{"compound": "La3Si2O", "space_group": "C2/c, no. 15", "method": "r²SCAN", "V/N [Å³ per atom]": 25}
{"compound": "calcite-type iron borate", "space_group": "R-3c, no. 167", "method": "HSE", "V/N [Å³ per atom]": 9, "experiment": "volume 8.95 Å³/atom (diffraction)"}